formula  space group  theory  remark  result  expt.
GaPTeSe<sub>3</sub>  P1  r²SCAN and r²SCAN+rVV10  -  electronic permittivity 7.59; ionic permittivity 2.89; refractive index 2.75; birefringence 0.158; reflectance below the gap 0.218; electronic polarisability 27.2 Å³ per formula unit  -
SnZn<sub>2</sub>GeN<sub>4</sub>  Pmn2<sub>1</sub>  DFT-HSE06  -  electronic permittivity 5.68; refractive index 2.38; birefringence 0.065; reflectance below the gap 0.167; electronic polarisability 14.4 Å³ per formula unit  -
La<sub>2</sub>O<sub>2</sub>CN<sub>2</sub>  P-3m1  DFT-HSE06  -  electronic permittivity 3.74; refractive index 1.93; birefringence 0.277; reflectance below the gap 0.101; electronic polarisability 13.3 Å³ per formula unit  -
CaBa<sub>2</sub>Si<sub>2</sub>O<sub>6</sub>  R-3m  DFT-HSE06  -  electronic permittivity 3.12; refractive index 1.77; birefringence 0.000; reflectance below the gap 0.077; electronic polarisability 17.9 Å³ per formula unit  -
Yb<sub>2</sub>O<sub>2</sub>S  P-3m1  PBEsol+U  -  electronic permittivity 5.94; ionic permittivity 8.43; refractive index 2.44; birefringence 0.044; reflectance below the gap 0.175; electronic polarisability 11.3 Å³ per formula unit  -
Li<sub>2</sub>AlO<sub>4</sub>B  P2<sub>1</sub>/c  DFT-HSE06  -  electronic permittivity 2.43; refractive index 1.56; birefringence 0.057; reflectance below the gap 0.048; electronic polarisability 6.23 Å³ per formula unit  -
monoclinic LiCsSO<sub>4</sub>  -  DFT-r2SCAN  -  electronic permittivity 2.32; ionic permittivity 4.19; refractive index 1.52; birefringence 0.004; reflectance below the gap 0.043; electronic polarisability 8.32 Å³ per formula unit  -
ZnInAlSe4  I-4  r²SCAN and r²SCAN+rVV10  -  electronic permittivity 6.27; ionic permittivity 3.14; refractive index 2.50; birefringence 0.030; reflectance below the gap 0.184; electronic polarisability 26.8 Å³ per formula unit  -
Mg<sub>2</sub>HgTe<sub>3</sub> (magnesium mercury telluride)  Cc  DFT-r2SCAN  -  electronic permittivity 6.59  -
Cs<sub>3</sub>AsO<sub>4</sub>  Pnma  DFT-HSE06  -  electronic permittivity 2.67; refractive index 1.63; birefringence 0.003; reflectance below the gap 0.058; electronic polarisability 16.1 Å³ per formula unit  -
MgPdPt<sub>2</sub>O<sub>6</sub> (magnesium palladium platinum oxide)  Cmmm  DFT-r2SCAN  -  electronic permittivity 8.58; ionic permittivity 3.84; refractive index 2.93; birefringence 0.280; reflectance below the gap 0.241; electronic polarisability 19.0 Å³ per formula unit  -
CuIn5Se8  P-42m  r²SCAN and r²SCAN+rVV10  -  electronic permittivity 8.17; ionic permittivity 3.71; refractive index 2.86; birefringence 0.042; reflectance below the gap 0.232; electronic polarisability 64.7 Å³ per formula unit  -
hexagonal antiperovskite BiBa<sub>3</sub>N  -  DFT-HSE06  -  electronic permittivity 9.21; refractive index 3.03; birefringence 0.088; reflectance below the gap 0.254; electronic polarisability 29.3 Å³ per formula unit  -
natrolite (Na<sub>2</sub>Al<sub>2</sub>Si<sub>3</sub>O<sub>10</sub>·2H<sub>2</sub>O)  -  DFT-HSE06  -  electronic permittivity 2.16; refractive index 1.47; birefringence 0.012; reflectance below the gap 0.036; electronic polarisability 18.6 Å³ per formula unit  refractive index = 1.48 (natrolite, at 589 nm, single value), size of the birefringence = 0.012 (natrolite, at 589 nm, approximate)
Ag<sub>2</sub>TeO<sub>3</sub>  P2<sub>1</sub>/c  DFT-r2SCAN  -  electronic permittivity 5.28; ionic permittivity 6.51; refractive index 2.30; birefringence 0.074; reflectance below the gap 0.155; electronic polarisability 12.9 Å³ per formula unit  -
Sr2CaIrO6  P21/c  DFT-HSE06  -  electronic permittivity 4.74; refractive index 2.18; birefringence 0.042; reflectance below the gap 0.137; electronic polarisability 18.2 Å³ per formula unit  -
BaLi<sub>2</sub>SiO<sub>4</sub>  P6<sub>3</sub>cm  DFT-r2SCAN  -  electronic permittivity 2.92; ionic permittivity 9.42; refractive index 1.71; birefringence 0.003; reflectance below the gap 0.068; electronic polarisability 9.32 Å³ per formula unit  -
Na<sub>2</sub>Ca<sub>2</sub>C<sub>3</sub>O<sub>9</sub>  Amm2  DFT-HSE06  -  electronic permittivity 2.40; refractive index 1.55; birefringence 0.038; reflectance below the gap 0.046; electronic polarisability 14.6 Å³ per formula unit  refractive index = 1.555 (shortite, at 589 nm, single listed index)
Sn<sub>4</sub>O<sub>9</sub>P<sub>2</sub>  P2<sub>1</sub>/c  DFT-HSE06  -  electronic permittivity 3.83; refractive index 1.96; birefringence 0.065; reflectance below the gap 0.105; electronic polarisability 28.3 Å³ per formula unit  -
Na2UF8  I4/mmm  DFT-r2SCAN  has imaginary modes  electronic permittivity 2.30; ionic permittivity 2.78; refractive index 1.52; birefringence 0.029; reflectance below the gap 0.042; electronic polarisability 11.4 Å³ per formula unit  -
paraelectric TaLiO<sub>3</sub>  -  r²SCANh  -  electronic permittivity 4.63; lowest optical vibration at Γ -175 cm⁻¹; highest vibration at Γ, with the longitudinal shift 932 cm⁻¹  TaLiO3 (R3c): electronic permittivity = 4.75 (single crystal, at 500 nm, along c, square of index near 500 nm, not long-wavelength limit)
GdZnAsO  P4/nmm  DFT-HSE06  -  electronic permittivity 8.59; refractive index 2.93; birefringence 0.412; reflectance below the gap 0.241; electronic polarisability 12.0 Å³ per formula unit  -
ZnMnSn<sub>2</sub>O<sub>6</sub> (zinc manganese tin oxide)  R3  DFT-HSE06  -  electronic permittivity 4.00; refractive index 2.00; birefringence 0.070; reflectance below the gap 0.111; electronic polarisability 14.0 Å³ per formula unit  -
Pb<sub>5</sub>S<sub>2</sub>I<sub>6</sub>  C2/m  r²SCAN and r²SCAN+rVV10  -  electronic permittivity 6.99; ionic permittivity 16.9; refractive index 2.64; birefringence 0.195; reflectance below the gap 0.204; electronic polarisability 73.9 Å³ per formula unit  -
SnAg<sub>2</sub>SiS<sub>4</sub>  Pmn2<sub>1</sub>  DFT-HSE06  -  electronic permittivity 6.69; refractive index 2.59; birefringence 0.388; reflectance below the gap 0.196; electronic polarisability 28.5 Å³ per formula unit  -
AgCu<sub>2</sub>F<sub>5</sub> (silver copper fluoride)  Cmcm  r²SCAN and HSE06  -  electronic permittivity 2.63; refractive index 1.62; birefringence 0.105; reflectance below the gap 0.056; electronic polarisability 8.57 Å³ per formula unit; highest polar longitudinal frequency 599 cm-1  -
BiAl2Se4  P4/nnc  r²SCAN and r²SCAN+rVV10  -  electronic permittivity 7.02; ionic permittivity 7.35; refractive index 2.65; birefringence 0.181; reflectance below the gap 0.204; electronic polarisability 30.1 Å³ per formula unit  -
UO<sub>2</sub>Cl<sub>2</sub>  Pnma  DFT-r2SCAN  -  electronic permittivity 3.96; ionic permittivity 4.96; refractive index 1.99; birefringence 0.453; reflectance below the gap 0.110; electronic polarisability 12.8 Å³ per formula unit  -
Rb<sub>2</sub>PtC<sub>4</sub>N<sub>4</sub>  Imma  DFT-r2SCAN  -  electronic permittivity 2.58; ionic permittivity 2.46; refractive index 1.61; birefringence 0.081; reflectance below the gap 0.054; electronic polarisability 19.1 Å³ per formula unit  -
TbScO<sub>3</sub> (terbium scandium oxide)  Pnma  DFT-r2SCAN  -  electronic permittivity 4.39; ionic permittivity 20.2; refractive index 2.10; birefringence 0.057; reflectance below the gap 0.125; electronic polarisability 7.80 Å³ per formula unit  electronic permittivity = 4.2 (single crystal, oscillator fit of polarized infrared reflectivity); TbScO3 (Pnma): refractive index = 2.11 (film, ellipsometry at 400 nm)
BiGaV2O8  P-3m1  DFT-r2SCAN  has imaginary modes  electronic permittivity 4.36; refractive index 2.09; birefringence 0.202; reflectance below the gap 0.124; electronic polarisability 20.9 Å³ per formula unit; highest polar longitudinal frequency 990 cm-1  -
CaCr2O4  Pmmn  DFT-HSE06  -  electronic permittivity 3.96; refractive index 1.99; birefringence 0.232; reflectance below the gap 0.110; electronic polarisability 9.72 Å³ per formula unit  -